Calculated properties

Te₂Se [R3m, #160] by r²SCAN+rVV10 (remark: without LO-TO splitting) => top zone-centre optical mode 203 cm⁻¹
MnRe₂O₈ [C2/m, #12] by r²SCAN+U+rVV10 (remark: without LO-TO splitting) => top zone-centre optical mode 1015 cm⁻¹
ScCd3AlO6 [R3m], at 12 GPa by hybrid DFT (HSE06) (remark: without LO-TO splitting) => top zone-centre optical mode 782 cm⁻¹
RbBrF₂ [R3̄m, #166], -2.25% biaxial strain in the (0001) plane by DFT (PBEsol) (remark: without LO-TO splitting) => top zone-centre optical mode 458 cm⁻¹
SrHfO3 [Cmcm], on the lattice of SrPtO3 by MACE-MPA-0 (machine-learned potential) (remark: without LO-TO splitting) => top zone-centre optical mode 817 cm⁻¹
Pt₂GeSi₂ [P6₃/mmc, #194] by MACE-MPA-0 (machine-learned potential) (remark: without LO-TO splitting) => top zone-centre optical mode 317 cm⁻¹
K3Mn2Cl7 [I4/mmm] by r²SCAN+U+rVV10 (remark: has imaginary modes; without LO-TO splitting) => top zone-centre optical mode 269 cm⁻¹
MgIrNiIn [F4̄3m, #216] by DFT (PBEsol) (remark: without LO-TO splitting) => top zone-centre optical mode 293 cm⁻¹
La2CP3 [Imm2] by PET-OMAD-S (machine-learned potential) (remark: without LO-TO splitting) => top zone-centre optical mode 684 cm⁻¹
β-Nb₃Br₈ by optB86b-vdW (remark: without LO-TO splitting) => top zone-centre optical mode 303 cm⁻¹; vs observed: highest zone-centre phonon = 310 cm⁻¹ (300 K, polarized Raman scattering)
FeAl₂Si [P6₃/mmc, #194] by hybrid DFT (HSE06) (remark: without LO-TO splitting) => top zone-centre optical mode 422 cm⁻¹
Sr₂Ru₃O₈ [C2/m, #12] by DFT (r2SCAN) (remark: without LO-TO splitting) => top zone-centre optical mode 620 cm⁻¹
Pd₂P [Fm3̄m, #225], on the lattice of Cu2P by DFT-LDA (remark: without LO-TO splitting) => top zone-centre optical mode 381 cm⁻¹
Ti₂Pt₂NiCuAl₂ [P4̄m2, #115], at 10 GPa by DFT (PBEsol) (remark: without LO-TO splitting) => top zone-centre optical mode 363 cm⁻¹
Ce₃CrN [Pm3̄m, #221] by DFT (PBEsol) (remark: doubtful; without LO-TO splitting) => top zone-centre optical mode 392 cm⁻¹
AlB2-type ZrB₂, +2.25% shear strain between [11-20] and [1-100] by MACE-MPA-0 (machine-learned potential) (remark: without LO-TO splitting) => top zone-centre optical mode 742 cm⁻¹
Pd₂Ni [I4/mmm, #139], +3% uniaxial strain along [001] by DFT (PBEsol) (remark: without LO-TO splitting) => top zone-centre optical mode 235 cm⁻¹
CuIn₂SbSe₂ [I4̄m2, #119], on the lattice of CuIn2AsSe2 by PET-OMat-S+D3(BJ) (machine-learned potential) (remark: without LO-TO splitting) => top zone-centre optical mode 224 cm⁻¹
ZrSiTe [P4/nmm, #129] by r²SCAN+rVV10 (remark: without LO-TO splitting) => top zone-centre optical mode 336 cm⁻¹
MgIrSb [F4̄3m, #216] by DFT (PBEsol) (remark: without LO-TO splitting) => top zone-centre optical mode 260 cm⁻¹
HfMnAuRh [F-43m], on the lattice of HfMnRuRh by hybrid DFT (HSE06) (remark: without LO-TO splitting) => top zone-centre optical mode 223 cm⁻¹
scheelite SrWO₄ [I4₁/a, #88] by SCAN (remark: without LO-TO splitting) => top zone-centre optical mode 943 cm⁻¹; vs observed: highest zone-centre phonon = 921 cm⁻¹ (room-temperature Raman scattering)
Hg₃Zn₃Se₄Te₂ [Cm, #8], at 1.5 GPa by Stillinger-Weber (force field) (remark: without LO-TO splitting) => top zone-centre optical mode 307 cm⁻¹
Ga4PAs2Sb [I-4] by GFN1-xTB (tight binding) (remark: without LO-TO splitting) => top zone-centre optical mode 292 cm⁻¹